## monoclinic PdSeO$_4$ in No. 15, +3.6% uniaxial strain along [100]
PBEsol results
remark: doubtful
b lattice parameter: 6.097 angstrom
experiment: PdSeO4 (C2/c): a = 8.171, b = 5.286, c = 8.115 Å (single crystal, single-crystal X-ray diffraction, on the paper's own axes)